Computed values

crystal; symmetry; case; experimental value; theory; result
Y5Ir2In4; Pbam; -; -; r2SCAN; "energy above the ground-state hull 0.0 meV per atom; cohesive energy per atom 4.82 eV atom⁻¹; electronic density of states at the Fermi level N(E_F) 0.53 per eV per atom; bare electronic specific heat coefficient γ 13.6 mJ/(mol K²); crystallographic density D_x 8.05 g/cm³; ΔH_f (incl. SOC) -0.776 eV atom⁻¹"
ordered Sc0.5Al0.5N; Pna2_1; -; -; r2SCAN, harmonic; "entropy of lattice vibrations at 298 K at the r2SCAN level 26.8 J/(mol K); r2SCAN maximum zone-center phonon frequency without the nonanalytic correction 745 cm-1; frequency of the most unstable phonon mode from r2SCAN (negative, or 0 if all modes are stable) 0 cm-1; frequency of the lowest-lying optic mode at the Brillouin-zone centre (r²SCAN, imaginary taken as negative) 164 cm-1; phonon DOS centroid (r2SCAN) 451 cm-1; zero-point energy (ZPE) calculated with r2SCAN 83.8 meV per atom"
C2NSe3Y6; C2/m; -; -; r2SCAN; "energy above the ground-state hull 7 meV per atom; cohesive energy per atom 5.97 eV atom⁻¹; electronic density of states at the Fermi level N(E_F) 0.19 per eV per atom; bare electronic specific heat coefficient γ 5.4 mJ/(mol K²); crystallographic density D_x 5.68 g/cm³"
HfNiP; P-6m2; +2.4% biaxial strain in the (0001) plane, other dimensions held; -; PBEsol+DMFT; γ 4.635 mJ/(mol K²)
Ba2HfOS3; C2/m; -; -; PET-MAD, harmonic, at constant volume, on a structure that the potential relaxed and DFT didn't; harmonic vibrational heat capacity at T = 298 K using a machine-learning force field (MLFF) 159.6 J/(mol K)
GeSe3Ti; R-3; freestanding sheet, layer count 1; -; PBEsol+DMFT; γ 12.110 mJ/(mol K²)
GaPd6W; P4/mmm; -; -; r2SCAN; "energy above the ground-state hull 69 meV per atom; cohesive energy per atom 4.66 eV atom⁻¹; electronic density of states at the Fermi level N(E_F) 0.51 per eV per atom; bare electronic specific heat coefficient γ 9.68 mJ/(mol K²); crystallographic density D_x 12.54 g/cm³; ΔH_f (incl. SOC) -0.231 eV atom⁻¹"
Ge4Pd6Sr; P-6m2; -; -; r2SCAN; "energy above the ground-state hull 0.0 meV per atom; cohesive energy per atom 4.43 eV atom⁻¹; electronic density of states at the Fermi level N(E_F) 0.33 per eV per atom; bare electronic specific heat coefficient γ 8.6 mJ/(mol K²); crystallographic density D_x 9.14 g/cm³"
PdRh4Y5; P4/mmm; -; -; r2SCAN; "energy above the ground-state hull 7 meV per atom; cohesive energy per atom 5.52 eV atom⁻¹; electronic density of states at the Fermi level N(E_F) 0.48 per eV per atom; bare electronic specific heat coefficient γ 11.3 mJ/(mol K²); crystallographic density D_x 7.90 g/cm³"
NbAl; Cmmm; -; -; PET-OMAD-S (machine-learned potential); "lowest Γ-point phonon frequency excluding acoustic modes (imaginary reported as negative) 200.1 cm-1; linear CTE α_avg (300 K) 8.098 ppm/°C; heat-capacity-weighted average of the mode Grüneisen parameters at 300 K 1.534; heat capacity at 300 K under constant pressure 45.58 J/(mol K); absolute entropy at 298.15 K 52.56 J/(mol K)"
IrCo; Fddd; -; -; PBEsol+DMFT; γ 11.328 mJ/(mol K²)
PbPd3; Pm-3m; -; -; PBEsol+DMFT; γ 1.004 mJ/(mol K²)
BFe2Ni; I-4; -; -; r2SCAN; "energy above the ground-state hull 61 meV per atom; cohesive energy per atom 5.20 eV atom⁻¹; electronic density of states at the Fermi level N(E_F) 0.60 per eV per atom; bare electronic specific heat coefficient γ 5.60 mJ/(mol K²); crystallographic density D_x 7.79 g/cm³"
Ca3N8Ta3Zr; R-3m; -; -; r2SCAN; "energy above the ground-state hull 64 meV per atom; cohesive energy per atom 6.39 eV atom⁻¹; electronic density of states at the Fermi level N(E_F) 0.15 per eV per atom; bare electronic specific heat coefficient γ 5.2 mJ/(mol K²); crystallographic density D_x 7.43 g/cm³; ΔH_f (incl. SOC) -1.445 eV atom⁻¹"
Bi2Hf3VZr3; P-62m; -; -; r2SCAN; "energy above the ground-state hull 0.0 meV per atom; cohesive energy per atom 5.31 eV atom⁻¹; electronic density of states at the Fermi level N(E_F) 0.45 per eV per atom; bare electronic specific heat coefficient γ 9.63 mJ/(mol K²); crystallographic density D_x 10.5 g/cm³; ΔH_f (incl. SOC) -0.245 eV atom⁻¹"
Co2AlGa2; P-3m1; on the lattice of Co2AlSi2; -; PBEsol+DMFT; γ 12.940 mJ/(mol K²)
AgO3Rh; R-3; -; -; r2SCAN; "energy above the ground-state hull 79 meV per atom; cohesive energy per atom 3.92 eV atom⁻¹; electronic density of states at the Fermi level N(E_F) 0.57 per eV per atom; bare electronic specific heat coefficient γ 6.75 mJ/(mol K²); crystallographic density D_x 7.04 g/cm³"
AgPd5Sc4; P4/mmm; -; -; r2SCAN; "energy above the ground-state hull 28 meV per atom; cohesive energy per atom 4.75 eV atom⁻¹; electronic density of states at the Fermi level N(E_F) 0.56 per eV per atom; bare electronic specific heat coefficient γ 13.3 mJ/(mol K²); crystallographic density D_x 7.82 g/cm³"
BiInO3; R3c; -; -; r2SCAN; "Cv (T = 50 K) 24.5 J/(mol K); Cv (T = 100 K) 52.0 J/(mol K); Cv (T = 200 K) 88.0 J/(mol K); Cv (T = 298 K) 104.0 J/(mol K); Cv (T = 600 K) 119.0 J/(mol K); Cv (T = 1000 K) 122.5 J/(mol K)"
SnTi6Zn; P4/mmm; -1.5% (001) biaxial strain; -; PBEsol+DMFT; γ 25.912 mJ/(mol K²)
F5InZn; C2/c; -; -; r2SCAN; "Cv (T = 50 K) 35.7 J/(mol K); Cv (T = 100 K) 82.6 J/(mol K); Cv (T = 200 K) 130.2 J/(mol K); Cv (T = 298 K) 149.8 J/(mol K); Cv (T = 600 K) 167.3 J/(mol K); Cv (T = 1000 K) 172.2 J/(mol K)"
In4PAsSb2; P-42m; -; -; PET-OMAD-S (machine-learned potential); "lowest Γ-point phonon frequency excluding acoustic modes (imaginary reported as negative) 43.80 cm-1; linear CTE α_avg (300 K) 5.292 ppm/°C; heat-capacity-weighted average of the mode Grüneisen parameters at 300 K 0.589; heat capacity at 300 K under constant pressure 190.80 J/(mol K); absolute entropy at 298.15 K 326.16 J/(mol K)"
Hf5SSn3; P6_3/mcm; -; -; r2SCAN; "energy above the ground-state hull 0.0 meV per atom; cohesive energy per atom 5.71 eV atom⁻¹; electronic density of states at the Fermi level N(E_F) 0.38 per eV per atom; bare electronic specific heat coefficient γ 8.01 mJ/(mol K²); crystallographic density D_x 11.64 g/cm³; ΔH_f (incl. SOC) -0.768 eV atom⁻¹"
monoclinic AlNbO4; C2/m; -; heat capacity = 98.88 J/(mol K) (polycrystal, 273 K, DSC); PET-OMAD-S (machine-learned potential); "linear CTE α_avg (300 K) 3.641 ppm/°C; heat-capacity-weighted average of the mode Grüneisen parameters at 300 K 0.779; heat capacity at 300 K under constant pressure 106.86 J/(mol K); absolute entropy at 298.15 K 92.16 J/(mol K)"
As2In3P; Imm2; -; -; PET-OMAD-S (machine-learned potential); "lowest Γ-point phonon frequency excluding acoustic modes (imaginary reported as negative) 52.46 cm-1; linear CTE α_avg (300 K) 5.324 ppm/°C; heat-capacity-weighted average of the mode Grüneisen parameters at 300 K 0.637; heat capacity at 300 K under constant pressure 140.94 J/(mol K); absolute entropy at 298.15 K 221.46 J/(mol K)"
matlockite-type BaBrH; -; -; -; r2SCAN+rVV10; "entropy of lattice vibrations at 50 K 17.4 J/(mol K); entropy of lattice vibrations at 100 K 43.2 J/(mol K); entropy of lattice vibrations at 200 K 75.6 J/(mol K); entropy of lattice vibrations at 298 K 97.2 J/(mol K); entropy of lattice vibrations at 600 K 141.6 J/(mol K); entropy of lattice vibrations at 1000 K 177.6 J/(mol K)"
IrNi2Rh; I-4m2; (100) surface, 5.4-Å-thick slab; -; PBEsol+DMFT; γ 24.464 mJ/(mol K²)
CoIr3; R-3m; -; -; r2SCAN; "energy above the ground-state hull 31 meV per atom; cohesive energy per atom 6.49 eV atom⁻¹; electronic density of states at the Fermi level N(E_F) 0.91 per eV per atom; bare electronic specific heat coefficient γ 8.52 mJ/(mol K²); crystallographic density D_x 19.54 g/cm³; ΔH_f (incl. SOC) 0.025 eV atom⁻¹"
CoLaPdSb2; P4/nmm; -; -; PBEsol+DMFT; γ 6.655 mJ/(mol K²)
CuIn4AlSe8; P-42m; -; -; r2SCAN+rVV10; "entropy of lattice vibrations at 50 K 91 J/(mol K); entropy of lattice vibrations at 100 K 221 J/(mol K); entropy of lattice vibrations at 200 K 416 J/(mol K); entropy of lattice vibrations at 298 K 545 J/(mol K); entropy of lattice vibrations at 600 K 781 J/(mol K); entropy of lattice vibrations at 1000 K 958 J/(mol K)"
Ba2Sc2Te5; Pnma; -; -; PET-MAD, harmonic, on a structure that the potential relaxed and DFT didn't; "edge ratio ν_high/ν_low of the lowest-lying vibrational band gap predicted by an ML potential (1 for a gapless spectrum) 1; vibrational zero-point energy calculated with a machine learning force field 19.8 meV per atom; vibrational entropy at 298 K from a machine-learning potential 405.0 J/(mol K)"
CoMo3; Immm; -0.5% [001] uniaxial strain; -; PBEsol+DMFT; γ 23.864 mJ/(mol K²)